Calculated properties

CsPdPb [F-43m]
functional: r²SCAN
volume: 38.9 Å³/atom

BeCrO4 (beryllium chromate) [I-4]
functional: r²SCAN+U
bulk modulus: 12 GPa
shear modulus: 16 GPa
Young's modulus: 34 GPa

NaTi2SbO6 [R3]
functional: r²SCAN
density: 4.71 g/cm³
energy above competing phases: 48 meV/atom
cohesive energy: 5.62 eV/atom

Li2AgAs [P63mc]
functional: r²SCAN
calculated band gap: 0.26 eV

RbLaHf2O6 [Cmmm], no spin
functional: r²SCAN+rVV10
volume: 14.0 Å³/atom

CaAl2Si2-type BaMg2As2 [P-3m1]
functional: PBE
calculated smallest direct gap: 1.569 eV

Cs2Hg3Po4 [C222]
functional: r²SCAN+rVV10
density: 7.95 g/cm³
cohesive energy: 1.97 eV/atom
states at Fermi level: 0.013 per eV per atom

(11-20)-oriented ordered Hg0.5Zn0.5Te surface [P3m1], film thickness 4.4 Å
functional: PBEsol
surface electron affinity: 3.37 eV

rock-salt strontium oxide, +0.5% isotropic strain within the (111) plane
functional: PBEsol
lattice constant a: 5.145 Å
density: 5.052 g/cm³
mean distance to the nearest neighbour: 2.573 Å
shortest distance from O to its first shell of neighbours: 2.573 Å
longest distance from O to its first shell of neighbours: 2.573 Å
strain normal to the (111) plane: -0.337 %
measured: unstrained SrO (Fm-3m): a = 5.16 Å (powder, X-ray diffraction), density = 5.04 g/cm³

BaN2 (barium pernitride) [P3121]
functional: r²SCAN
largest atomic moment: 0.21 μB
magnetisation: 0.00 T
size of the spin polarisation at Fermi level: 0.0 %
lead of parallel spins over the best other order: -33 meV per magnetic atom

ZrAuTl [F-43m]
functional: r²SCAN
bulk modulus: 114 GPa
shear modulus: 47 GPa
Young's modulus: 123 GPa

ordered Cs0.25Rb0.75Br [Pm-3m]
functional: r²SCAN0
calculated band gap: 6.44 eV

Li2HgOF2 [Cmc21]
functional: r²SCAN
magnetic moment: 0.00 μB/atom

B2 cobalt aluminide, at p = 9 GPa
functional: AM05
density of states within about 0.2 eV of the Fermi level: 0.368 states/eV per atom
mean Fermi velocity: 3.124 10⁵ m/s

ZrS2, sheet, two layers, turned 180°, S over S
functional: PBE
electron affinity: 5.53 eV

SnSi [Pmma]
functional: PBE
density of states within about 0.2 eV of the Fermi level: 0.141 states/eV per atom

PbCdOCl2 [C2/m]
functional: HSE06
calculated least direct gap: 3.83 eV
density: 5.95 g/cm³
energy above competing phases: 10 meV/atom

MnF3 (manganese(III) fluoride) [P6/m]
functional: r²SCAN+U
volume: 15.6 Å³/atom
measured: MnF3 (C2/c): volume = 12.55 Å³/atom (diffraction)

Pt5Al3 [Pbam], Zn_Al (next to 4 Al and 8 Pt), substituted fraction x = 1/12
functional: PBEsol
lattice constant a: 5.410 Å
lattice constant b: 10.75 Å
lattice constant c: 3.949 Å
mean distance from the doped site to its 12 nearest neighbours: 2.732 Å
change in volume per atom: -0.160 %

Nb5W [Cmmm]
functional: PBEsol with the coupling to phonons
Sommerfeld coefficient γ: 31.58 mJ/(mol K²)

ZnMn2O4 (zinc manganite) [I41/amd]
functional: r²SCAN+U
largest atomic moment: 3.33 μB
magnetisation: 0.00 T
lead of parallel spins over the best other order: -44.1 meV per magnetic atom

rock-salt magnesium sulfide, +1.5% uniaxial strain parallel to [110]
functional: PBE
calculated smallest direct gap: 3.458 eV

AlB2N2P [I-4m2], -3.6% uniaxial strain parallel to [100]
functional: rev-vdW-DF2
electron effective mass: 0.34 m_e

Ir3Sb2Te4 [P21/c]
functional: r²SCAN+rVV10
magnetic moment: 0.00 μB/atom